Simulation summary

Within r2SCAN, Ni2TiSi2 (I4/mmm) is found to have a bulk modulus of 177 GPa.
The (11-20) surface of Ga3PdSr2 (P-6m2) (4.3 Å film) was studied in HSE06, where its vacuum work function equals 3.14 eV.
Ca2AuGa2 (C2/m) was studied in r2SCAN, where its N(EF) with SOC equals 0.57 per eV per atom.
Within SCAN, MgCa2NSb (P4/mmm) is found to have a volume of 20.6 A^3/atom.
Al4ZnCdO8 (F-43m) was studied in CAM-B3LYP, where its computed VBM–CBM gap equals 8.36 eV.
Within r2SCAN, SnPd2Y2 (Cmmm) is found to have an elastic modulus c44 of 29.3 GPa, an elastic modulus c55 of 40.3 GPa and an elastic modulus c66 of 42.0 GPa.
The (100) surface of In2CuBa8 (C2/m) (outermost layer Ba, subsurface Cu and, on the other side, outermost layer Ba, subsurface Ba and In) was studied in r2SCAN, where its mean surface energy γ equals 0.43 J m⁻² and its tensile surface stress averaged over both faces and all in-plane directions equals 0.4 N/m.
Within r2SCAN, ZnCu (C2/m) is found to have a wavelength at the reflectance minimum of 420 nm and a minimum reflectance of the dip of 49 %.
Pd2BaAs2 (P4/mmm) was studied in r2SCAN, where its electron–phonon mass-enhancement parameter λ equals 0.43, its proportion of the total e-ph coupling strength λ carried by the three lowest-lying branches equals 42 %, its superconducting transition temperature equals 0.30 K, its anisotropic superconducting transition temperature equals 0.36 K, its superconducting transition temperature from the McMillan formula equals 0.35 K and its Allen–Dynes Tc equals 0.35 K. In experiments on Pd2BaAs2 (I4/mmm), the superconducting temperature is 3.85 K (by resistivity and magnetic susceptibility, on a single crystal).
A Ti-for-Zr substitution (Ti_Zr) in ordered Hf0.5Zr0.5O2 (Cmmm) (in the growth that favours it most) was studied in r2SCAN with HSE06 band edges, where its defect formation energy ΔHD,q (q = +2, EF = EV) equals -0.30 eV, its defect formation energy ΔHD,q (q = +1, EF = EV) equals -0.28 eV, its defect formation energy ΔHD,q (q = 0, EF = EV) equals 0.32 eV, its defect formation energy ΔHD,q (q = -1, EF = EV) equals 4.16 eV and its defect formation energy ΔHD,q (q = -2, EF = EV) equals 9.06 eV.
Within r2SCAN+rVV10 with HSE06 band edges, the orthorhombic Ba2In2O5(100)/orthorhombic CaCl2(010) interface is found to have a VBO (film − the substrate) of 1.99 eV and a CBO (film − the substrate) of -2.87 eV.
Within r2SCAN, Ga2InAgLa (I-4m2) is found to have a La 5d partial density of states at the Fermi level per eV per La atom of 0.48, a La 4f partial density of states at the Fermi level per eV per La atom of 0.065, an Ag 4d partial density of states at the Fermi level per eV per Ag atom of 0.045, an In 5s partial density of states at the Fermi level per eV per In atom of 0.012, an In 5p partial density of states at the Fermi level per eV per In atom of 0.14 and a Ga 4s partial density of states at the Fermi level per eV per Ga atom of 0.017.
Within PBE0, AlY2BaO4N (I4/mcm) is found to have an E_f of -2.79 eV per atom.
Within WC, Ga3PdPt2LaCa2 (Amm2) (at 9 GPa) is found to have an average DOS within approximately ±0.2 eV of the Fermi level of 0.530 states/eV per atom.
Within r2SCAN + spin-orbit coupling, BaYCuTeSe2 (Cmcm) (remark: The undoped crystal's own electrons and holes change the coefficient by 10 μV/K or more up to 10¹⁸ per cm³ at 900 K, and the second set's often at heavier doping and lower temperature too. Those values hang on the gap, and on giving electrons and holes the same relaxation time. r2SCAN usually makes a gap too narrow. HSE06 gives these bands a gap of 1.32 eV) is found to have an undoped a-axis Seebeck coefficient at 900 K of -63 uV/K, a Seebeck tensor component Sbb at 600 K without doping of -532 uV/K, a Seebeck tensor component Sbb at 900 K without doping of -456 uV/K, a Seebeck tensor component Scc at 600 K without doping of 192 uV/K and a Seebeck tensor component Scc at 900 K without doping of 122 uV/K.
Within r2SCAN, VPt on 6H-SiC(000-1) is found to have an interfacial energy of 1.30 J m⁻².
Ba6Pt2N (P21/c) was studied in r2SCAN, where its volume equals 36.6 A^3/atom.
Within r2SCAN, V3CoRu2 (Cmmm) is found to have a minimum V–Co interatomic distance of 2.52 angstrom and a minimum V–Ru interatomic distance of 2.56 angstrom.
Within HSE06, WLi6KO6 (R-3m) is found to have a computed Eg^dir of 1.81 eV.
reidite (ZrSiO4) (I4_1/a) (at 5 GPa) was studied in LAK, where its volume equals 9.9 A^3/atom. In experiments on ZrSiO4 (I41/a) at ambient pressure, the volume is 10.09 Å³/atom (diffraction).
ordered Hg0.5Cd0.5S (P-4m2) was studied in HSE06 + spin-orbit coupling, where its σ/τ at zero doping and T = 900 K equals 0.0039 ×10¹⁸ per Ω m s.
SnHfMoS6 (P3m1) was studied in r2SCAN+rVV10, where its average DOS within approximately ±0.2 eV of the Fermi level equals 0.194 states/eV per atom.
B2 IrSc was studied in BLYP, where its E_f equals -1.17 eV per atom. Measurements on IrSc (Pm-3m) find a formation enthalpy of -180 kJ/mol (by direct synthesis calorimetry).
Within r2SCAN, La3Ga3Al8 (Immm) is found to have a C_abs/V of a small sphere in water (400–700 nm) of 11 μm²/μm³ and a C_abs/V of a small sphere in water (700–1350 nm) of 3.6 μm²/μm³.